Computed values

Ba<sub>3</sub>SrY<sub>8</sub>Cu<sub>4</sub>O<sub>20</sub> (Pm, #6); r²SCAN; ∂E<sub>g</sub>/∂p 7.0 meV/GPa; computed volume deformation potential of the band gap a<sub>V</sub> -0.92 eV; computed volume deformation potential of the minimum direct band gap 0.32 eV; volume dependence of the magnetic moment, ∂ln m/∂ln V 0.07; bulk modulus (K) 132 GPa
KLiBeF<sub>4</sub> (P6<sub>3</sub>, #173); r²SCAN; ∂E<sub>g</sub>/∂p 89.1 meV/GPa; computed volume deformation potential of the band gap a<sub>V</sub> -3.37 eV; computed volume deformation potential of the minimum direct band gap -3.62 eV; bulk modulus (K) 37.8 GPa
NiSnTeO<sub>6</sub> (P-31c, #163); r²SCAN+U; ∂E<sub>g</sub>/∂p 24.5 meV/GPa; computed volume deformation potential of the band gap a<sub>V</sub> -3.32 eV; computed volume deformation potential of the minimum direct band gap -4.63 eV; volume dependence of the magnetic moment, ∂ln m/∂ln V -0.01; bulk modulus (K) 136 GPa
NiV<sub>2</sub>O<sub>4</sub>(SeO<sub>3</sub>)<sub>2</sub> (P-1, #2); r²SCAN+U; ∂E<sub>g</sub>/∂p -12.4 meV/GPa; computed volume deformation potential of the band gap a<sub>V</sub> 0.82 eV; computed volume deformation potential of the minimum direct band gap 0.36 eV; volume dependence of the magnetic moment, ∂ln m/∂ln V 0.00; bulk modulus (K) 66.4 GPa
BiMg<sub>2</sub>InO<sub>6</sub> (R3, #146); r²SCAN; ∂E<sub>g</sub>/∂p 29.3 meV/GPa; computed volume deformation potential of the band gap a<sub>V</sub> -4.29 eV; computed volume deformation potential of the minimum direct band gap -4.21 eV; bulk modulus (K) 147 GPa
SrMg3GeN4 (I41/a); r²SCAN; ∂E<sub>g</sub>/∂p 51.8 meV/GPa; computed volume deformation potential of the band gap a<sub>V</sub> -6.26 eV; computed volume deformation potential of the minimum direct band gap -5.74 eV; bulk modulus (K) 121 GPa
In<sub>5</sub>S<sub>5</sub>Br (Pmn2<sub>1</sub>, #31); r²SCAN; ∂E<sub>g</sub>/∂p -82.3 meV/GPa; computed volume deformation potential of the band gap a<sub>V</sub> 2.90 eV; bulk modulus (K) 35.3 GPa
Cs<sub>2</sub>RbFe(CN)<sub>6</sub> (P2<sub>1</sub>/c, #14); r²SCAN; ∂E<sub>g</sub>/∂p -44.8 meV/GPa; computed volume deformation potential of the band gap a<sub>V</sub> 0.66 eV; computed volume deformation potential of the minimum direct band gap 0.48 eV; volume dependence of the magnetic moment, ∂ln m/∂ln V 0.00; bulk modulus (K) 14.7 GPa
thortveitite-type manganese pyrophosphate (C2/m, #12); r²SCAN+U; ∂E<sub>g</sub>/∂p -0.9 meV/GPa; computed volume deformation potential of the band gap a<sub>V</sub> 0.12 eV; computed volume deformation potential of the minimum direct band gap 0.13 eV; volume dependence of the magnetic moment, ∂ln m/∂ln V 0.04; bulk modulus (K) 124 GPa
Sr<sub>2</sub>RhO<sub>3</sub> (Immm, #71); r²SCAN; ∂E<sub>g</sub>/∂p -28.7 meV/GPa; computed volume deformation potential of the band gap a<sub>V</sub> 3.12 eV; computed volume deformation potential of the minimum direct band gap 3.07 eV; volume dependence of the magnetic moment, ∂ln m/∂ln V 0.69; bulk modulus (K) 109 GPa
Na<sub>3</sub>LiMn<sub>2</sub>O<sub>6</sub> (C2/m, #12); r²SCAN+U; ∂E<sub>g</sub>/∂p 29.7 meV/GPa; computed volume deformation potential of the band gap a<sub>V</sub> -3.57 eV; computed volume deformation potential of the minimum direct band gap -4.06 eV; volume dependence of the magnetic moment, ∂ln m/∂ln V 0.40; bulk modulus (K) 120 GPa
LiGaRh<sub>4</sub>O<sub>8</sub> (F-43m, #216); r²SCAN; ∂E<sub>g</sub>/∂p 8.5 meV/GPa; computed volume deformation potential of the band gap a<sub>V</sub> -1.48 eV; computed volume deformation potential of the minimum direct band gap -1.48 eV; bulk modulus (K) 175 GPa
ZnIn<sub>3</sub>AsTe<sub>4</sub> (P1, #1); r²SCAN+rVV10; ∂E<sub>g</sub>/∂p 49.9 meV/GPa; computed volume deformation potential of the band gap a<sub>V</sub> -1.75 eV; computed volume deformation potential of the minimum direct band gap -1.75 eV; bulk modulus (K) 35.0 GPa
Sr<sub>2</sub>VO<sub>4</sub> (Pna2<sub>1</sub>, #33); r²SCAN+U; ∂E<sub>g</sub>/∂p 0.9 meV/GPa; computed volume deformation potential of the band gap a<sub>V</sub> -0.06 eV; computed volume deformation potential of the minimum direct band gap -0.10 eV; volume dependence of the magnetic moment, ∂ln m/∂ln V 0.04; bulk modulus (K) 75.0 GPa [measured: Sr2VO4 (I4/mmm): bulk modulus 135 GPa (powder, Vinet fit)]
CsKTe<sub>5</sub> (Cm, #8); r²SCAN+rVV10; ∂E<sub>g</sub>/∂p -143 meV/GPa; computed volume deformation potential of the band gap a<sub>V</sub> 2.59 eV; computed volume deformation potential of the minimum direct band gap 3.30 eV; bulk modulus (K) 18.0 GPa
Mn<sub>3</sub>OF<sub>5</sub> (C2/m, #12); r²SCAN+U; ∂E<sub>g</sub>/∂p -39.0 meV/GPa; computed volume deformation potential of the band gap a<sub>V</sub> 3.82 eV; computed volume deformation potential of the minimum direct band gap 3.56 eV; volume dependence of the magnetic moment, ∂ln m/∂ln V 0.08; bulk modulus (K) 98.0 GPa
Ca<sub>2</sub>CuRuO<sub>6</sub> (P2<sub>1</sub>/c, #14); r²SCAN; ∂E<sub>g</sub>/∂p 9.5 meV/GPa; computed volume deformation potential of the band gap a<sub>V</sub> -1.56 eV; computed volume deformation potential of the minimum direct band gap -1.11 eV; volume dependence of the magnetic moment, ∂ln m/∂ln V -0.05; bulk modulus (K) 164 GPa
aluminum thiophosphate (I-4, #82); r²SCAN; ∂E<sub>g</sub>/∂p -108 meV/GPa; computed volume deformation potential of the band gap a<sub>V</sub> 2.78 eV; computed volume deformation potential of the minimum direct band gap 0.31 eV; bulk modulus (K) 25.8 GPa
Ca<sub>2</sub>CrSbO<sub>6</sub> (P2<sub>1</sub>/m, #11); r²SCAN+U; ∂E<sub>g</sub>/∂p 18.5 meV/GPa; computed volume deformation potential of the band gap a<sub>V</sub> -3.20 eV; computed volume deformation potential of the minimum direct band gap -3.31 eV; volume dependence of the magnetic moment, ∂ln m/∂ln V 0.17; bulk modulus (K) 173 GPa
MgMnSnO4 (Imma); r²SCAN+U; ∂E<sub>g</sub>/∂p 3.5 meV/GPa; computed volume deformation potential of the band gap a<sub>V</sub> -0.50 eV; computed volume deformation potential of the minimum direct band gap -0.50 eV; volume dependence of the magnetic moment, ∂ln m/∂ln V 0.07; bulk modulus (K) 142 GPa
EuIr<sub>2</sub>P<sub>2</sub> (P3<sub>2</sub>21, #154); r²SCAN; ∂E<sub>g</sub>/∂p 3.4 meV/GPa; computed volume deformation potential of the band gap a<sub>V</sub> -0.51 eV; computed volume deformation potential of the minimum direct band gap -0.60 eV; volume dependence of the magnetic moment, ∂ln m/∂ln V 0.00; bulk modulus (K) 149 GPa
C<sub>12</sub>H<sub>10</sub>Cl<sub>2</sub>N<sub>2</sub>O<sub>4</sub>Pd (P-1, #2); r²SCAN+rVV10; ∂E<sub>g</sub>/∂p -161 meV/GPa; computed volume deformation potential of the band gap a<sub>V</sub> 1.95 eV; computed volume deformation potential of the minimum direct band gap 1.33 eV; bulk modulus (K) 12.1 GPa
FeNbTe<sub>3</sub> (P2<sub>1</sub>/m, #11); r²SCAN+rVV10; ∂E<sub>g</sub>/∂p -46.5 meV/GPa; computed volume deformation potential of the band gap a<sub>V</sub> 1.15 eV; computed volume deformation potential of the minimum direct band gap 1.43 eV; volume dependence of the magnetic moment, ∂ln m/∂ln V 0.63; bulk modulus (K) 24.8 GPa
K2RuONBr5 (Pnma); r²SCAN+rVV10; ∂E<sub>g</sub>/∂p -5.7 meV/GPa; computed volume deformation potential of the band gap a<sub>V</sub> 0.10 eV; computed volume deformation potential of the minimum direct band gap 0.08 eV; bulk modulus (K) 17.6 GPa